ZnInGaO4 (space group R3m), Fe on Ga's site / r²SCAN with HSE06 band edges / transition level above valence band (+1/0) 1.36 eV / transition level below conduction band (+1/0) 1.64 eV
CaPtGe (space group #62) / r2SCAN / wavelength (dip in reflectance) 460 nm / reflectance (dip in reflectance) 33 %
ordered Ta₀.₅Nb₀.₅MoCN (space group #25) / r2SCAN / net moment 0.00 μB/atom
TlCdCl₃ (space group #62), mobile holes (h⁺) / r²SCAN with spin–orbit coupling / Seebeck coefficient at 300 K (doping 1e+18 per cm³) 596 μV/K / Seebeck coefficient at 300 K (doping 1e+19 per cm³) 397 μV/K / Seebeck coefficient at 300 K (doping 1e+20 per cm³) 201 μV/K / Seebeck coefficient at 300 K (doping 1e+21 per cm³) 41 μV/K
KPtO₃ (space group #148) / HSE06 / sizes of the largest moments within atomic spheres (Pt) 0.32 μB / sizes of the largest moments within atomic spheres (O) 0.19 μB
Cs₂TeBr₄Cl₂ (space group #139) / r²SCAN+rVV10 / volume 34.2 Å³/atom
InCrSe2 (space group R-3m) / r2SCAN / net moment 0.00 μB/atom
Mn4BeB3 (space group Imm2) / r2SCAN / net moment 1.14 μB/atom
HfTi₂Li₃ (space group #123) / LDA / density of states within about 0.2 eV of the Fermi level 1.339 states/eV per atom / largest spin moment on one atom 0.000 μB
BiMgSc₂O₆ (space group #146) / r2SCAN / largest spin moment within a sphere 0.17 μB
BaCaSiO₃(CN₂) (space group #9) / r2SCAN / bulk modulus 57 GPa
ordered Mg₀.₂₅Cd₀.₂₅Zn₀.₅S (space group #82), bands: hse06, direction: fastest, kelvin: 300, field: 100, length: 50 / ensemble Monte Carlo (on r²SCAN's valleys corrected by HSE06) / maximum drift velocity of electrons 1.90 10⁷ cm/s / field at which electrons reach 90% of their maximum velocity 70 kV/cm / field at the electrons' peak velocity 92 kV/cm / fall of the electrons' velocity between the field of its maximum and twice that field 33 % / drift velocity of electrons at 100 kV/cm 1.88 10⁷ cm/s / mean energy of electrons at 100 kV/cm 0.527 eV
delafossite CuAlO₂ (space group #166), point defect Mg_Cu / r²SCAN with HSE06 band edges / zero phonon line (hole capture at charge 0) 2.58 eV / relaxation energy (hole capture at charge 0) 0.29 eV / mean phonon energy (hole capture at charge 0) 76 meV / lower bound on the Huang Rhys factor (hole capture at charge 0) 3.7 / classical barrier to nonradiative capture (hole capture at charge 0) 4.61 eV / emission peak if radiative (hole capture at charge 0) 2.30 eV
La₂Ag₃Al₅ (space group #72) / r2SCAN / plasma frequency 3.67 eV / rms Fermi velocity 4.78 ×10⁵ m/s / resistivity times mean free path 19.2 ×10⁻¹⁶ Ω m² / lowest plasma frequency 3.33 eV / highest plasma frequency 3.93 eV / resistivity times mean free path along best axis 17.8 ×10⁻¹⁶ Ω m²
Hf2Ga (space group I4/mcm) / PBEsol with spin–orbit coupling / phonon energy below which half of the resistivity at 77 K lies 11 meV
YBi₃V₄O₁₆ (space group #21), electrons in the conduction band / r²SCAN with spin–orbit coupling / Seebeck coefficient at 900 K (doping 1e+18 per cm³) -765 μV/K / Seebeck coefficient at 900 K (doping 1e+19 per cm³) -566 μV/K / Seebeck coefficient at 900 K (doping 1e+20 per cm³) -368 μV/K / Seebeck coefficient at 900 K (doping 1e+21 per cm³) -168 μV/K
ferroelectric LiNbO3 (space group R3c), C on O's site / r²SCAN with HSE06 band edges (remark: further charges may be stable) / zero phonon line (hole capture at charge -2) 3.09 eV / mean phonon energy (hole capture at charge -2) 71 meV / emission peak if radiative (hole capture at charge -2) 2.11 eV
LuV0.25P0.75O4 (space group I41/amd), random alloy / r2SCAN / volume 11.8 Å³/atom
C₁₂H₂₂CaO₁₄ (space group #5) / r²SCAN+rVV10 / energy of formation -0.79 eV/atom
C12H18MoS6 (space group P-1) / r²SCAN+rVV10 / distance to the next valence band 0.00 eV
Sc2HfCu, (110) film, about 9 Å thick (on the ordered crystal's own axes), with Ag for the outermost Cu / HISS / work function 3.38 eV
I4₁md NbP (101) grown on F4̄3m InP (110) / r²SCAN+rVV10 / shortest distance across 2.50 Å / interface dipole 0.02 eV
cassiterite (SnO₂), +2% biaxial strain in the (100) plane / r2SCAN / lattice constant c 3.272 Å / density 6.775 g/cm³ / mean distance to the nearest neighbour 2.062 Å / shortest distance from O to its first shell of neighbours 2.062 Å / longest distance from O to its first shell of neighbours 2.090 Å / strain normal to the (100) plane -2.540 %; vs measured: unstrained SnO2 (tetragonal, P42/mnm): a = 4.737, c = 3.185 Å, density = 6950 kg/m³ (293 K)
NaVO₃ (space group #148) / r²SCAN+rVV10 / volume 11.2 Å³/atom; vs measured: NaVO3 (Cc): volume = 13.74 Å³/atom (diffraction)